Calculated properties

SbGa3P2As2 (P3m1), at 4 GPa by PET-MAD-S 1.6 (machine-learned potential) → atomic volume 23 Å3/atom
TlAmBr3 (Cmcm) by r2SCAN+rVV10 → atomic volume 34 Å3/atom
C4HN5 (P21/c) by r2SCAN+D3(BJ) → atomic volume 12 Å3/atom [expt.: volume = 12.72 Å³/atom (200 K, diffraction)]
RhPtNiAl3 (P4mm) by DFT-PBEsol → atomic volume 13 Å3/atom
Ta9O21(PO4) (I-4) by DFT-r2SCAN → atomic volume 13 Å3/atom
Ba3SrV2W2O12 (R-3) by r2SCANh → atomic volume 13 Å3/atom
LiSr3As2H (Pnma) by DFT-r2SCAN → atomic volume 24 Å3/atom
Sc4Pt2In (P63/mmc) by DFT-r2SCAN → atomic volume 20 Å3/atom
Ag3TcCl8 (C222) by r2SCAN+rVV10 → atomic volume 24 Å3/atom
PtIrBr7 (C222) by r2SCAN+rVV10 → atomic volume 30 Å3/atom
CaMg2S3 (P-3m1) by PET-MAD-S 1.6 (machine-learned potential) → atomic volume 19 Å3/atom
La2Pt3Ga2 (Cmcm) by DFT-r2SCAN → atomic volume 21 Å3/atom